{"formula": "tetragonal MgCd₄Te₅", "sg": "I4̄m2, #119", "xc": "HSE06", "theoretical E_gap [eV]": 1.85}
{"formula": "tetragonal Ga₇P₂As₂Sb₃", "sg": "I4̄m2, #119", "case": "on the lattice of In7P2As2Sb3", "xc": "HSE06", "theoretical E_gap [eV]": 0.00}
{"formula": "rhombohedral AgVO₃", "sg": "R3̄, #148", "xc": "HSE06", "theoretical E_gap [eV]": 2.68}
{"formula": "monoclinic In₃AlGa₂P₆", "sg": "C2/m, #12", "xc": "r²SCAN", "theoretical E_gap [eV]": 0.00}
{"formula": "rhombohedral YTi₃Al₈", "sg": "R3m, #160", "xc": "HSE06", "theoretical E_gap [eV]": 0.00}
{"formula": "monoclinic Al₂O₃", "sg": "Cm, #8", "xc": "r²SCAN", "theoretical E_gap [eV]": 4.57, "experiment": "Al2O3 (R-3c): band gap 8.8 eV"}
{"formula": "TiWO4", "sg": "C2/m", "case": "on the lattice of TiVO4", "xc": "r²SCAN", "theoretical E_gap [eV]": 0.00}
{"formula": "MgZnSSe", "sg": "R3m", "xc": "HSE06", "theoretical E_gap [eV]": 2.74}
{"formula": "orthorhombic Ni₄Pt", "sg": "Imma, #74", "xc": "HSE06", "theoretical E_gap [eV]": 0.00}
{"formula": "rhombohedral Ca₃ZnMnO₆", "sg": "R3̄c, #167", "xc": "HSE06", "theoretical E_gap [eV]": 4.29}
{"formula": "monoclinic Zr₄PSe₅", "sg": "C2/m, #12", "xc": "LDA", "theoretical E_gap [eV]": 0.00}
{"formula": "rhombohedral Sr₂Rh₂Zn₁₅", "sg": "R3̄m, #166", "xc": "r²SCAN", "theoretical E_gap [eV]": 0.00}
{"formula": "C10H8N2Se2", "sg": "P21/c", "xc": "LDA", "theoretical E_gap [eV]": 2.19}
{"formula": "tetragonal Ba₂Ca₂As₂O", "sg": "I4/mmm, #139", "xc": "WC", "theoretical E_gap [eV]": 0.46}
{"formula": "tetragonal K₈CaSe₆", "sg": "I4̄2m, #121", "xc": "HSE06", "theoretical E_gap [eV]": 0.00}
{"formula": "orthorhombic K₂CuNbS₄", "sg": "Fddd, #70", "xc": "HSE06", "theoretical E_gap [eV]": 2.40}